formula, symmetry, theory, result, experiment
rock-salt SnS, Fm-3m, DFT-PBEsol, volume 23.6 Å^3/atom, volume = 24.39 Å³/atom (diffraction)
MgWN2, P63/mmc, DFT-r2SCAN, electronic dielectric permittivity ε_el (r2SCAN meta-GGA) 9.91, -